First-principles data

MACE-MPA-0 (machine-learned potential) run on SnRhTa4 (I422) finished: lowest optical phonon frequency at Γ (imaginary shown as negative) = 36.76 cm-1
HSE06 run on ZnNH2F (I212121) finished: theoretical direct band gap = 5.52 eV
r²SCAN run on neodymium oxytelluride (I4/mmm) finished: average Bader charge of Nd = 2.07 e, average Bader charge of O = -1.40 e, average Bader charge of Te = -1.35 e
HSE06 run on Zr4TiZn (P4/mmm) (remark: without LO-TO splitting) finished: highest Γ-point phonon frequency = 194 cm-1
r²SCAN+rVV10 run on PtGe2Si3As2 (P-1), (11-2) surface finished: surface energy per unit area = 1.21 J/m²
r²SCAN run on Pt4Sn5 (P63/mmc) finished: occupation n_5d per Pt atom = 9.0, occupied Pt 5d band center relative to the Fermi level = -3.83 eV, occupation n_5s per Sn atom = 1.5, occupied Sn 5s band center relative to the Fermi level = -7.64 eV, occupation n_5p per Sn atom = 2.5, occupied Sn 5p band center relative to the Fermi level = -3.91 eV
r²SCAN+rVV10 run on Ra2CdSb2 (Ibam) finished: average Bader charge of Ra = 1.34 e, average Bader charge of Cd = 0.15 e, average Bader charge of Sb = -1.42 e
r²SCAN run on AlGa5Mo12Ta6B24 (Pmmm) finished: formation energy from the elements = -0.51 eV/atom
PBEsol run on Ag2MgBa (R-3m) finished: lowest optical phonon frequency at Γ (imaginary shown as negative) = 64.92 cm-1
r²SCAN run on rorisite (CaClF) (P4/nmm), at 300 K finished: lattice thermal conductivity along the a axis = 4.5 W m-1 K-1, b-axis lattice thermal conductivity = 4.5 W m-1 K-1, lattice thermal conductivity along the c axis = 2.0 W m-1 K-1
r²SCAN+rVV10 run on Ba2InBiSb (P21/m) finished: d_NN(In–Sb) = 2.86 Å, d_NN(In–Bi) = 3.07 Å, d_NN(Ba–Sb) = 3.48 Å, d_NN(Ba–In) = 3.49 Å
r²SCAN run on PdCoSc2 (P4/mmm) finished: volume dependence of the magnetic moment, ∂ln m/∂ln V = 1.52, bulk modulus (K) = 112 GPa
r²SCAN with HSE06's shift run on glassy silicon-tellurium (28 at.% Si and 72 at.% Te) (remark: a learned potential made the glass) finished: n(1550 nm) = 2.948
r²SCAN+rVV10 run on Cu2InAlTe4 (I-42m) finished: V_zz(Cu) = -0.60 ×10²¹ V/m², (V_xx − V_yy)/V_zz at the Cu site = 0.00, Cu quadrupolar coupling magnitude = 3.21 MHz, highest Cu NQR frequency = 1.61 MHz, V_zz(In) = 1.04 ×10²¹ V/m², (V_xx − V_yy)/V_zz at the In site = 0.00
N12 run on SrBaNa2Sb2 (P-4m2) (remark: doubtful) finished: orientationally averaged electronic relative permittivity ε_r,∞ = 7.321, n_avg (long-wavelength limit, mean over directions) = 2.706
r²SCAN shifted to the HSE06 gap run on NbSr7Si2N9 (P21/m) finished: refractive index at 589 nm at 28° to the c axis = 2.32, refractive index at 589 nm for light polarized at 28° to a = 2.40, real part of the refractive index for E ∥ b at 589 nm = 2.45
r²SCAN run on Ag2RbF3 (Pmmn) finished: electron effective mass m_n* (density of states) = 0.51 m0, conduction band effective density of states N_c at 300 K = 9e+18 cm^-3, energy separation to the next conduction band = 0.90 eV, effective mass of a hole (m*_h) = 2.2 m0, hole density-of-states effective mass = 6.5 m0, effective density of states at the valence band edge at 300 K = 4.1e+20 cm^-3
r²SCAN run on Mg2Cu2Li2PH4Br9 (P1) finished: crystal density = 3.30 g/cm3, E_compound − E_competing phases = 32 meV per atom, E_coh = 2.93 eV/atom
r²SCAN+rVV10 run on 4H-lead iodide (P63mc) finished: average Pb vibrational frequency ω_av = 58 cm-1, average I vibrational frequency ω_av = 69 cm-1
r²SCAN+rVV10 run on glassy Zn-Ga-Al-Zr-O (cation ratio Zn:Ga:Al:Zr = 52:24:17:7) (remark: a learned potential made the glass) finished: harmonic heat capacity at 100 K = 0.228 J/g·K, harmonic heat capacity at 150 K = 0.333 J/g·K, harmonic heat capacity at 200 K = 0.415 J/g·K, harmonic heat capacity at 250 K = 0.477 J/g·K, harmonic heat capacity at 300 K = 0.523 J/g·K, harmonic heat capacity at 400 K = 0.582 J/g·K
r²SCAN run on YScHf2P4 (P2/m) finished: ⟨ε_2^inter⟩ (800–2500 nm) = 6.7
LDA run on In3Rh4Sc (I4/mmm) finished: V/N = 15.7 Å3/atom
r²SCAN run on Zr2AsN (P63/mmc) finished: CIELAB lightness L* = 76, CIELAB a* = 3, CIELAB yellow-blue coordinate b* = 2, C* = 4
LDA run on Zr3Si2 (P4/mbm) finished: total magnetic moment per atom = 0.00 μ_B/atom
PBEsol run on dreyerite (bismuth vanadate) (remark: without LO-TO splitting) finished: highest Γ-point phonon frequency = 862 cm-1 [experiment: highest zone-centre phonon 858 cm⁻¹ (Raman)]
r²SCAN run on Sc4As3Te (P63/mmc) finished: bulk modulus B_0 = 85 GPa
r²SCAN+rVV10 run on ordered ZrTe0.5S1.5 (C2/m), temperature: 600 K finished: κ_L = 2.6 W m-1 K-1, isotopically pure lattice thermal conductivity = 2.6 W m-1 K-1, phonon thermal conductivity κ_ph in grains of size 100 nm = 1.9 W m-1 K-1, phonon thermal diffusivity = 1.6 mm²/s, constant-volume heat capacity = 1.59 MJ/(m³ K), anharmonic linewidth/frequency (heat-capacity-weighted, %) = 5.7
r²SCAN with HSE06 band edges run on Al2Ru3Si3 (P-1), Al-on-Ru antisite defect, 2i site, fractional coordinates 0.37, 0.03, 0.23, growth regime where this defect forms most readily (remark: further charges may be stable) finished: formation energy at the VBM for charge state +1 = 1.93 eV, formation energy at the VBM for charge state 0 = 2.38 eV
LDA run on Ni3Pt3Fe4Mn2 (P4mm), Cu dopant on a Ni site (site 3 of 3), 16.7% Cu doping (remark: doubtful: differences from other cells or methods may come from unequal k-meshes, smearings or other settings) finished: total magnetization of the cell = 40.66 μ_B, maximum local spin moment = 3.310 μ_B
HSE06 run on InY4SeS2 (I-4m2) finished: formation energy from the elements = -1.72 eV/atom
r²SCAN+rVV10 run on NH4BAsO4F (Cc) finished: elastic tensor component C46 = -1.0 GPa
r²SCAN+D3(BJ) run on Hg2SO4 (P2/c) finished: V/N = 16.6 Å3/atom [experiment: volume 16.61 Å³/atom (diffraction)]